## InF2 [Fm-3m]
r2SCAN+rVV10 results
bulk modulus B: 99 GPa

## Sr2IrC [Immm]
r2SCAN+rVV10 results
bulk modulus B: 40 GPa

## La3CoRu [P21/m]
r2SCAN results
bulk modulus B: 50 GPa

## GaBPAs [R3m]
BEEF-vdW results
bulk modulus B: 91 GPa

## PrCo2As2 [I4/mmm]
r2SCAN results
bulk modulus B: 109 GPa

## SrEu4Mg [P4/mmm], at the lattice parameters of SrCa4Mg
PBEsol results
bulk modulus B: 15 GPa

## potassium tetrasilicate wadeite
r2SCAN+rVV10 results
bulk modulus B: 105 GPa

## BaSrMg2Zn2P4 [P21/m]
r2SCAN+rVV10 results
bulk modulus B: 60 GPa

## YRhBC [P4/nmm]
PBEsol results
bulk modulus B: 183 GPa

## LaFe2SnO6 [P1]
r2SCAN+U results
bulk modulus B: 145 GPa

## LuFe4Ge2 [Pnnm]
r2SCAN results
bulk modulus B: 126 GPa
expt.: LuFe4Ge2 (ZrFe4Si2-type, P42/mnm): bulk modulus = 160 GPa (high-pressure powder x-ray diffraction)

## U2SbTe [R-3m]
r2SCAN+rVV10 results
bulk modulus B: 59 GPa

## C4H12N2NiO6S2 [P21/c]
r2SCAN+rVV10 results
bulk modulus B: 23 GPa

## Ba2SrSnSe4 [P2/m]
r2SCAN+rVV10 results
bulk modulus B: 45 GPa

## PdAgAuSe [C2/m], 2/2 superlattice
PET-OMAD-S (machine-learned potential) results
bulk modulus B: 94 GPa

## NaMnOF2 [Cmcm]
r2SCAN+U results
bulk modulus B: 85 GPa

## CsZnP [P63/mmc]
r2SCAN results
bulk modulus B: 38 GPa

## ordered Ba0.2Ca0.8Ag [P4/mmm]
r2SCAN results
bulk modulus B: 37 GPa

## Ti3V3Pt2 [Pmm2]
r2SCAN results
bulk modulus B: 186 GPa

## Mo2NiRu [P4/mmm]
r2SCAN results
bulk modulus B: 279 GPa

## lanthanum magnesium titanate (La2MgTiO6) [C2/m]
r2SCAN results
bulk modulus B: 162 GPa

## ordered PbS0.25Se0.5Te0.25 [P4/mmm]
SG4 results
bulk modulus B: 52 GPa

## Na3F2 [R-3m]
r2SCAN results
bulk modulus B: 29 GPa

## FeW3(PO4)6 [P1]
r2SCAN+U results
bulk modulus B: 60 GPa